{"formula": "K3Pm2YSe6", "sg": "C2/m", "xc": "hybrid DFT (HSE06)", "remark": "4f levels left out", "calculated bandgap energy [eV]": 2.67}
{"formula": "CrAgF7", "sg": "Pnma", "xc": "hybrid DFT (HSE06)", "calculated bandgap energy [eV]": 2.37}
{"formula": "Ag2IrCl2F4", "sg": "P-1", "xc": "DFT (r2SCAN)", "calculated bandgap energy [eV]": 0.36}
{"formula": "GeVF5", "sg": "C2/c", "xc": "r2SCAN+U", "calculated bandgap energy [eV]": 1.40}
{"formula": "NaMn11Ge11O36C", "sg": "P1", "xc": "hybrid DFT (HSE06)", "calculated bandgap energy [eV]": 2.10}
{"formula": "(111) RuMg2H6 surface", "sg": "Fm-3m", "case": "7.6 Å film", "xc": "DFT (r2SCAN)", "calculated bandgap energy [eV]": 3.48}
{"formula": "PbRb3Ge2Cl9", "sg": "P-3m1", "xc": "hybrid DFT (HSE06)", "calculated bandgap energy [eV]": 1.63}
{"formula": "NF3", "sg": "Pa-3", "xc": "hybrid DFT (HSE06)", "calculated bandgap energy [eV]": 8.96}
{"formula": "CuNi2Co", "sg": "P4/mmm", "xc": "hybrid DFT (HSE06)", "calculated bandgap energy [eV]": 0.00}
{"formula": "RhSr2CdO5", "sg": "Immm", "xc": "hybrid DFT (HSE06)", "calculated bandgap energy [eV]": 0.00}
{"formula": "Zn2Li3SbO6", "sg": "C2/m", "xc": "DFT (r2SCAN)", "calculated bandgap energy [eV]": 3.38}
{"formula": "Al2PuCmO6", "sg": "Cm", "xc": "DFT (r2SCAN)", "calculated bandgap energy [eV]": 0.58}
{"formula": "PrIrSn2", "sg": "Immm", "xc": "DFT (r2SCAN)", "remark": "4f levels left out", "calculated bandgap energy [eV]": 0.00}
{"formula": "Cu6YO8Cl", "sg": "Fm-3m", "xc": "hybrid DFT (HSE06)", "calculated bandgap energy [eV]": 0.00}
{"formula": "OsPtCsO6", "sg": "Imma", "xc": "hybrid DFT (HSE06)", "calculated bandgap energy [eV]": 0.00}
{"formula": "Cs2Au3", "sg": "Immm", "xc": "DFT (r2SCAN)", "calculated bandgap energy [eV]": 0.00}
{"formula": "IrLi5O4", "sg": "C2/m", "xc": "hybrid DFT (HSE06)", "calculated bandgap energy [eV]": 1.66}
{"formula": "monoclinic TaLaO4", "xc": "hybrid DFT (HSE06)", "calculated bandgap energy [eV]": 5.06}
{"formula": "CuTi2O2(PO4)2", "sg": "P21/c", "xc": "hybrid DFT (HSE06)", "calculated bandgap energy [eV]": 4.02}
{"formula": "rock-salt BiLu", "sg": "Fm-3m", "xc": "hybrid DFT (HSE06)", "calculated bandgap energy [eV]": 0.00, "expt.": "band gap 0 eV (metallic, no gap)"}
{"formula": "BiAcCaTe", "sg": "R3m", "xc": "hybrid DFT (HSE06)", "calculated bandgap energy [eV]": 0.80}
{"formula": "WCrAlO6", "sg": "P-31c", "xc": "hybrid DFT (HSE06)", "calculated bandgap energy [eV]": 3.45}
{"formula": "RhLi2Ga", "sg": "P4/mmm", "xc": "hybrid DFT (HSE06)", "calculated bandgap energy [eV]": 0.00}
{"formula": "AuAgBr2", "sg": "C2/m", "xc": "hybrid DFT (HSE06)", "calculated bandgap energy [eV]": 2.76}